Calculated properties

formula	space group	functional	result	experiment
Ca3In2Sn4	C2/m	r²SCAN	G-modulus 14.9 GPa; modulus of elasticity 39.8 GPa; Poisson's coefficient ν 0.34; D_calc 5.22 g/cm^3; bulk modulus of elasticity 39.4 GPa; universal anisotropy 2.6	-
BIn4N3Ti8	P-3m1	r²SCAN	G-modulus 89.5 GPa; modulus of elasticity 220 GPa; Poisson's coefficient ν 0.23; D_calc 6.27 g/cm^3; bulk modulus of elasticity 137 GPa; universal anisotropy 0.01	-
AsCuSc2	P2_1/m	r²SCAN	G-modulus 57.3 GPa; modulus of elasticity 144 GPa; Poisson's coefficient ν 0.26; D_calc 5.18 g/cm^3; bulk modulus of elasticity 98.6 GPa; universal anisotropy 0.38	-
Ba3GeO18Pb3Ti5	Cm	r²SCAN	G-modulus 52 GPa; modulus of elasticity 127 GPa	-
Mg3Pd2Sr	P6/mmm	r²SCAN	G-modulus 24.2 GPa; modulus of elasticity 63.7 GPa; Poisson's coefficient ν 0.32; D_calc 4.71 g/cm^3; bulk modulus of elasticity 57.4 GPa; universal anisotropy 0.11	-
Bi2In2Sn	C2/m	r²SCAN+rVV10	G-modulus 8 GPa; modulus of elasticity 23 GPa	-
Zr5Ga2Bi	I4/mcm	r²SCAN	G-modulus 62.0 GPa; modulus of elasticity 157 GPa; Poisson's coefficient ν 0.27; D_calc 7.85 g/cm^3; bulk modulus of elasticity 113 GPa; universal anisotropy 0.05	-
C4CoSc3	Immm	r²SCAN	G-modulus 132 GPa; modulus of elasticity 318 GPa; Poisson's coefficient ν 0.21; D_calc 4.54 g/cm^3; bulk modulus of elasticity 183 GPa; universal anisotropy 0.06	-
NiTa2V3	R-3m	r²SCAN	G-modulus 88.9 GPa; modulus of elasticity 235 GPa; Poisson's coefficient ν 0.32; D_calc 11.1 g/cm^3; bulk modulus of elasticity 216 GPa; universal anisotropy 0.08	-
AlSc2	P6_3/mmc	r²SCAN	G-modulus 51.5 GPa; modulus of elasticity 125 GPa; Poisson's coefficient ν 0.22; D_calc 3.04 g/cm^3; bulk modulus of elasticity 73.4 GPa; universal anisotropy 0.14	-
Ca8Pd	Fm-3m	r²SCAN	G-modulus 10 GPa; modulus of elasticity 25 GPa	-
LaZn3	Cmcm	r²SCAN	G-modulus 25.2 GPa; modulus of elasticity 66.8 GPa; Poisson's coefficient ν 0.32; D_calc 6.93 g/cm^3; bulk modulus of elasticity 62.9 GPa; universal anisotropy 0.42	-
IrSr4	Cmce	r²SCAN+rVV10	G-modulus 10.0 GPa; modulus of elasticity 25.0 GPa; Poisson's coefficient ν 0.25; D_calc 4.09 g/cm^3; bulk modulus of elasticity 16.7 GPa; universal anisotropy 0.59	-
Ge2IrU	Immm	r²SCAN	G-modulus 59.0 GPa; modulus of elasticity 154 GPa; Poisson's coefficient ν 0.31; D_calc 12.4 g/cm^3; bulk modulus of elasticity 134 GPa; universal anisotropy 0.39	-
Ca2ZnGa	Fm-3m	r²SCAN	G-modulus 26.8 GPa; modulus of elasticity 65.9 GPa; Poisson's coefficient ν 0.23; D_calc 3.68 g/cm^3; bulk modulus of elasticity 40.4 GPa; universal anisotropy 1.8	-
Ca2O6RhZn	P2_1/c	r²SCAN	G-modulus 60.9 GPa; modulus of elasticity 161 GPa; Poisson's coefficient ν 0.32; D_calc 5.01 g/cm^3; bulk modulus of elasticity 151 GPa; universal anisotropy 0.20	-
B3IrTa	Cmcm	r²SCAN	G-modulus 160 GPa; modulus of elasticity 412 GPa; Poisson's coefficient ν 0.29; D_calc 14.1 g/cm^3; bulk modulus of elasticity 328 GPa; universal anisotropy 0.07	-
Mn2O6Pd	Pnma	r²SCAN+U	G-modulus 71 GPa; modulus of elasticity 177 GPa	-
AsRb2S3	C2/m	r²SCAN	G-modulus 7 GPa; modulus of elasticity 17 GPa	-
BaCCsFO3	P-6m2	r²SCAN	G-modulus 16.9 GPa; modulus of elasticity 44.5 GPa; Poisson's coefficient ν 0.32; D_calc 4.18 g/cm^3; bulk modulus of elasticity 41.1 GPa; universal anisotropy 0.68	-
LaMg6Y2	P6/mmm	r²SCAN	G-modulus 25.3 GPa; modulus of elasticity 62.1 GPa; Poisson's coefficient ν 0.23; D_calc 3.15 g/cm^3; bulk modulus of elasticity 37.4 GPa; universal anisotropy 0.50	-
La2P3Rh4	I-4m2	r²SCAN	G-modulus 63.8 GPa; modulus of elasticity 168 GPa; Poisson's coefficient ν 0.32; D_calc 8.05 g/cm^3; bulk modulus of elasticity 156 GPa; universal anisotropy 0.14	-
SrZnGaAl2	I4mm	r²SCAN	G-modulus 54.1 GPa; modulus of elasticity 127 GPa; Poisson's coefficient ν 0.17; D_calc 4.49 g/cm^3; bulk modulus of elasticity 63.9 GPa; universal anisotropy 0.10	-
distrontium ruthenate	I4_1/acd	r²SCAN	G-modulus 64.8 GPa; modulus of elasticity 169 GPa; Poisson's coefficient ν 0.31; D_calc 5.88 g/cm^3; bulk modulus of elasticity 145 GPa; universal anisotropy 0.45	Sr2RuO4 (I4/mmm): shear modulus = 66.79 GPa (single crystal, 295 K); Sr2RuO4 (K2NiF4 type, I4/mmm): density = 5.911 g/cm³
In2SrZn2	I4/mmm	r²SCAN	G-modulus 31.6 GPa; modulus of elasticity 78.7 GPa; Poisson's coefficient ν 0.25; D_calc 6.31 g/cm^3; bulk modulus of elasticity 51.3 GPa; universal anisotropy 0.26	-
AuSbSr	F-43m	r²SCAN+rVV10	G-modulus 14 GPa; modulus of elasticity 38 GPa	-
B5Gd2	P2_1/c	r²SCAN	G-modulus 96.6 GPa; modulus of elasticity 231 GPa; Poisson's coefficient ν 0.20; D_calc 6.84 g/cm^3; bulk modulus of elasticity 126 GPa; universal anisotropy 1.2	density = 6.74 g/cm³ (monoclinic, theoretical density)
Au2In3PtSc2Y	Amm2	r²SCAN	G-modulus 42.8 GPa; modulus of elasticity 113 GPa; Poisson's coefficient ν 0.32; D_calc 9.82 g/cm^3; bulk modulus of elasticity 102 GPa; universal anisotropy 1.7	-
AgAsSe3Sn	P2_1/m	r²SCAN+rVV10	G-modulus 18.2 GPa; modulus of elasticity 45.9 GPa; Poisson's coefficient ν 0.26; D_calc 6.19 g/cm^3; bulk modulus of elasticity 24.6 GPa; universal anisotropy 3.1	-
Al3NiRu2	Cmmm	r²SCAN	G-modulus 127 GPa; modulus of elasticity 316 GPa	-
magnesium heptaboride	Imma	r²SCAN+rVV10	G-modulus 196 GPa; modulus of elasticity 439 GPa	-
Sb3Sc4Te	Cmmm	r²SCAN+rVV10	G-modulus 44 GPa; modulus of elasticity 110 GPa	-